{"compound": "In2SnSe5", "space_group": "P1", "method": "r2SCAN+rVV10", "effective mass of electrons at an angle of 15° to the crystallographic a axis [m₀]": 0.18, "electron effective mass at 13° from c* [m₀]": 0.19, "electron effective mass along an axis tilted 23 degrees from [1−10] [m₀]": 0.31}
{"compound": "SnSr2Se4", "space_group": "No. 40", "method": "r2SCAN+rVV10", "me*[001] [m₀]": 0.46, "electron effective mass along a [m₀]": 0.62, "electron effective mass along b [m₀]": 0.78}
{"compound": "AgAs2", "space_group": "No. 14", "method": "r2SCAN meta-GGA", "electron effective mass at 12° from the normal to the bc plane [m₀]": 0.21, "effective mass of electrons at an angle of 12° to the crystallographic c axis [m₀]": 0.25, "electron effective mass along b [m₀]": 0.28}
{"compound": "BiMg2Na2P", "space_group": "No. 99", "method": "r2SCAN meta-GGA", "effective mass of electrons in the (001) plane [m₀]": 0.18, "me*[001] [m₀]": 0.25}
{"compound": "Pd4Ti3Sb4", "space_group": "No. 121", "method": "r2SCAN meta-GGA", "effective mass of electrons in the (001) plane [m₀]": 2.1, "me*[001] [m₀]": 1.1}
{"compound": "zinc orthotitanate", "space_group": "No. 12", "method": "r2SCAN meta-GGA", "electron effective mass along b [m₀]": 0.99, "electron effective mass along an axis tilted 4 degrees from [10−1] [m₀]": 3.5, "electron effective mass at 26° from c* [m₀]": 4.5}
{"compound": "ZnPdTeO6", "space_group": "P-31c", "method": "r2SCAN meta-GGA", "effective mass of electrons in the (001) plane [m₀]": 1.1, "me*[001] [m₀]": 2.1}
{"compound": "EuLaI4", "space_group": "No. 15", "method": "r2SCAN+rVV10", "me*[001] [m₀]": 0.39, "electron effective mass along b [m₀]": 7.7, "effective mass of electrons normal to the (100) plane [m₀]": 8.1}
{"compound": "Na2Cr2HfS6", "space_group": "C2/m", "method": "r2SCAN meta-GGA", "electron effective mass along b [m₀]": 2.2, "effective mass of electrons at an angle of 2° to the crystallographic a axis [m₀]": 2.3, "electron effective mass at 2° from c* [m₀]": 14}
{"compound": "KGaAl2Br8", "space_group": "R-3", "method": "r2SCAN+rVV10", "effective mass of electrons in the (001) plane [m₀]": 0.44, "me*[001] [m₀]": 0.92}
{"compound": "CrIrSbO6", "space_group": "P42nm", "method": "r2SCAN+U", "effective mass of electrons in the (001) plane [m₀]": 4.7, "me*[001] [m₀]": 13}
{"compound": "C12H14N2O4Zn", "space_group": "P-1", "method": "r2SCAN+rVV10", "effective mass of electrons at an angle of 2° to the crystallographic a axis [m₀]": 2.5, "effective electron mass at 19° to the b* axis [m₀]": 12, "electron effective mass along an axis tilted 16 degrees from [01−1] [m₀]": 39}
{"compound": "α-uranophane (CaU2Si2O10(OH)2·5H2O)", "method": "r2SCAN meta-GGA", "electron effective mass along b [m₀]": 15}
{"compound": "YNi2SbO6", "space_group": "R3", "method": "r2SCAN+U", "effective mass of electrons in the (001) plane [m₀]": 0.43, "me*[001] [m₀]": 0.47}
{"compound": "AgNaKP", "space_group": "No. 11", "method": "r2SCAN+rVV10", "electron effective mass along b [m₀]": 0.14, "effective mass of electrons at an angle of 9° to the crystallographic c axis [m₀]": 0.68, "electron effective mass at 9° from the normal to the bc plane [m₀]": 0.84}
{"compound": "PuCe2Rb3Se6", "space_group": "No. 12", "method": "r2SCAN+rVV10", "electron effective mass at 9° from the normal to the bc plane [m₀]": 36}
{"compound": "UHCl2", "space_group": "No. 194", "method": "r2SCAN+rVV10", "effective mass of electrons in the (001) plane [m₀]": 2.5, "me*[001] [m₀]": 5.4}
{"compound": "NaPaOSe2", "space_group": "Cmcm", "method": "r2SCAN meta-GGA", "me*[001] [m₀]": 4.7, "electron effective mass along a [m₀]": 6.6, "electron effective mass along b [m₀]": 8.8}
{"compound": "C12H40As2Mn3N8S8", "space_group": "P-1", "method": "r2SCAN+rVV10", "electron effective mass along a [m₀]": 0.49, "electron effective mass along an axis tilted 14 degrees from [01−1] [m₀]": 12, "electron effective mass along an axis tilted 16 degrees from [011] [m₀]": 33}
{"compound": "C4H8AsOPS2", "space_group": "No. 2", "method": "r2SCAN+rVV10", "electron effective mass along an axis tilted 4 degrees from [1−10] [m₀]": 0.71, "electron effective mass along an axis tilted 6 degrees from [110] [m₀]": 2.7, "electron effective mass at 4° from c* [m₀]": 4.5}
{"compound": "RuBiCaO6", "space_group": "No. 163", "method": "r2SCAN meta-GGA", "effective mass of electrons in the (001) plane [m₀]": 1.0, "me*[001] [m₀]": 12}
{"compound": "GaInZn2O5", "space_group": "No. 194", "lab value": "electron mass 0.2 m_e (Seebeck coefficient against carrier density)", "method": "r2SCAN meta-GGA", "effective mass of electrons in the (001) plane [m₀]": 0.24, "me*[001] [m₀]": 0.23}
{"compound": "ReAgCl4", "space_group": "No. 2", "method": "r2SCAN+rVV10", "effective electron mass at 14° to the b* axis [m₀]": 2.5, "electron effective mass at 14° from c* [m₀]": 4.6, "effective mass of electrons at an angle of 13° to the crystallographic a axis [m₀]": 12}
{"compound": "SrP5", "space_group": "No. 4", "method": "r2SCAN meta-GGA", "electron effective mass along b [m₀]": 0.37, "electron effective mass at 8° from the normal to the bc plane [m₀]": 0.77, "effective mass of electrons at an angle of 8° to the crystallographic c axis [m₀]": 1.1}
{"compound": "CaIrF6·2H2O", "space_group": "No. 14", "method": "r2SCAN meta-GGA", "electron effective mass along b [m₀]": 44}
{"compound": "Ni2Na2KO4", "space_group": "No. 14", "method": "r2SCAN+U", "electron effective mass along b [m₀]": 30}
{"compound": "AgRhK2H6", "space_group": "No. 164", "method": "r2SCAN meta-GGA", "effective mass of electrons in the (001) plane [m₀]": 0.84, "me*[001] [m₀]": 0.47}
{"compound": "La2Te5O13", "space_group": "P-1", "method": "r2SCAN+rVV10", "electron effective mass along an axis tilted 24 degrees from [10−1] [m₀]": 1.3, "electron effective mass along an axis tilted 4 degrees from [101] [m₀]": 2.0, "effective electron mass at 4° to the b* axis [m₀]": 4.9}
{"compound": "CaRbPS4", "space_group": "No. 11", "method": "r2SCAN+rVV10", "electron effective mass along b [m₀]": 0.52, "effective mass of electrons in the [101] direction [m₀]": 1.1, "electron effective mass along an axis tilted 18 degrees from [10−1] [m₀]": 1.4}
{"compound": "Pu2Cs3Cl8", "space_group": "No. 2", "method": "r2SCAN+rVV10", "electron effective mass along a [m₀]": 4.0}
{"compound": "C7H7CoNO6", "space_group": "No. 15", "method": "r2SCAN+rVV10", "effective mass of electrons at an angle of 14° to the crystallographic c axis [m₀]": 3.0, "electron effective mass along b [m₀]": 5.0, "electron effective mass at 14° from the normal to the bc plane [m₀]": 5.1}
{"compound": "C12H24Cl4CuN6O8S2", "space_group": "No. 2", "method": "r2SCAN+rVV10", "electron effective mass along an axis tilted 9 degrees from [110] [m₀]": 4.0, "electron effective mass along an axis tilted 9 degrees from [1−10] [m₀]": 28}